Calculated properties

At the r2SCAN level, InMg2Sm3 (space group #164) shows a V/N of 28.2 Å³ per atom. According to r2SCAN, the GaN(000-1)/ErAu2 interface has an interface energy E_int of 0.97 J m-2. According to rev-vdW-DF2, HfTa4 (space group #12) has a V/N of 18.7 Å³ per atom. At the HSE06 level, tavorite iron(III) sulfate fluoride (space group #15) shows a max abs(m) in Fe atomic spheres of 4.09 Bohr magnetons. Experiment gives it an ordered moment of 4.32 μB (for Fe, 2 K, neutron powder diffraction). According to r2SCAN shifted to the HSE06 gap, AgBiF6Pb (space group #163) has a photon energy at which the direct absorption coefficient reaches 1 μm⁻¹ of 5.18 eV, a theoretical energy difference ΔE (absorption onset minus band gap) of 0.60 eV, a photon energy at which the direct absorption coefficient reaches 10 μm⁻¹ of 5.75 eV, a 589 nm absorption coefficient due to k-conserving transitions of 0.00 per μm and a maximum theoretical PV efficiency for a 0.5-micrometer-thick absorber (direct absorption only) of 0.0 %. At the r2SCAN level, stannite CZGeSe (space group #121) shows a V/N of 21.8 Å³ per atom. In the lab, it shows a volume of 21.73 Å³/atom (diffraction). According to HSE06, MoO6Sr3 (space group #148) has a theoretical direct gap Eg^dir of 3.92 eV and a theoretical Eg (with SOC) of 3.91 eV. At the SOGGA11-X level, InGa2Al3P6 (space group P3m1) shows a theoretical Eg of 3.79 eV.